Computed values

Calculations on gamma-nickel (+1.5% uniaxial strain along [111]) with DFT (PBEsol) yield a V/N of 10.5 Å3/atom. When unstrained Ni (Fm-3m) is measured, the volume is 10.94 Å³/atom (293 K, diffraction).
With r2SCAN+SOC, we obtain for orthorhombic CaPdP (No. 26) a V/N of 19.8 Å3/atom.
With HSEsol, we obtain for monoclinic HgInAsSe (No. 8) a V/N of 27.9 Å3/atom.
With r2SCAN+rVV10, we obtain for monoclinic niobium triselenide (No. 11) a V/N of 21.9 Å3/atom.
Calculations on WC (Fm-3m) with r2SCAN meta-GGA yield a V/N of 10.4 Å3/atom. Measurements on WC (P-6m2) find a volume of 10.38 Å³/atom (diffraction).
With r2SCAN meta-GGA, we obtain for orthorhombic Fe2SiP (No. 26) a V/N of 11.7 Å3/atom.
Calculations on Na2LaScSeS3 (Pm) (-1% biaxial strain in the (010) plane) with PET-OMat-S (machine-learned potential) yield a V/N of 23.6 Å3/atom.
With r2SCAN+rVV10, we obtain for rhombohedral ordered Bi2Te2.5S0.5 (No. 166) a V/N of 33.4 Å3/atom.
Calculations on tetragonal ordered SrRhGe0.5Si0.5 (No. 99) with DFT (PBEsol) yield a V/N of 23.6 Å3/atom.
Calculations on trigonal potassium dithionate (No. 150) with r2SCAN meta-GGA yield a V/N of 17.4 Å3/atom. As measured, it has a volume of 17.40 Å³/atom (diffraction).
With r2SCAN meta-GGA, we obtain for orthorhombic Cu2AuSn (No. 59) a V/N of 15.7 Å3/atom.
Calculations on GaAl2BP4 (P3m1) with r2SCAN-L yield a V/N of 18.2 Å3/atom.
Calculations on tetragonal Pt9InSb2 (No. 123) with r2SCAN meta-GGA yield a V/N of 16.5 Å3/atom.
With r2SCAN meta-GGA, we obtain for triclinic ordered ZnS0.6Te0.2Se0.2 (No. 1) a V/N of 21.8 Å3/atom.
With rVV10, we obtain for L21 Ni2MnIn a V/N of 14.1 Å3/atom. As measured, Ni2MnIn (Fm-3m) has a volume of 14.01 Å³/atom (diffraction).
Calculations on 1T-tantalum carbosulfide (No. 164) with r2SCAN+rVV10 yield a V/N of 16.0 Å3/atom.
With r2SCAN meta-GGA, we obtain for cubic FeBe4Al (No. 216) a V/N of 9.1 Å3/atom.
Calculations on half-Heusler MgPtSb with r2SCAN meta-GGA yield a V/N of 20.8 Å3/atom.
Calculations on orthorhombic IrCo5Ni (No. 65) (+2% biaxial strain in the (100) plane) with MACE-MPA-0 (machine-learned potential) yield a V/N of 11.7 Å3/atom.
With HSE06 hybrid DFT, we obtain for cubic BaLu2O4 (No. 227) a V/N of 16.8 Å3/atom.
With r2SCAN meta-GGA, we obtain for orthorhombic ordered Ge0.125Si0.875 (No. 25) a V/N of 20.4 Å3/atom.
With r2SCAN meta-GGA, we obtain for the random-alloy phase of SrSn0.875Zr0.125O3 (No. 140) (remark: The cell didn't keep the structure that is given, since the atoms of one kind of site moved 0.38 Å together and its atoms lie 0.29 Å (rms) from their sites, so its values are those of a distorted form) a V/N of 13.3 Å3/atom.
Calculations on rhombohedral nickel metasilicate (No. 148) (-0.75% uniaxial strain along [0001]) with HSE06 hybrid DFT yield a V/N of 8.7 Å3/atom.
With r2SCAN meta-GGA, we obtain for orthorhombic Li3Zn2Be2Al3S10 (No. 33) a V/N of 18.5 Å3/atom.